r2SCAN+rVV10 predicts that the (11-22) hexagonal KPtSb surface [P6₃/mmc] has a surface energy of 0.48 J/m^2.
DFT (PBEsol) gives cadmium(II) telluride ((001) biaxial strain, ε = +0.5%) an average κL at 300 K of 6.450 W/mK, a phonon thermal conductivity perpendicular to the c-axis at 300 K of 6.414 W/mK, a c-axis lattice thermal conductivity at 300 K of 6.522 W/mK and an orientation-averaged phonon thermal conductivity at 300 K for isotopically pure material of 6.607 W/mK. In the lab, unstrained CdTe (F-43m) shows a thermal conductivity of 0.06 W/(cm K) (300 K), a thermal conductivity of 7.5 W/(m K) (300 K) and a thermal conductivity of 0.06 W/(cm K) (298 K, approximate value).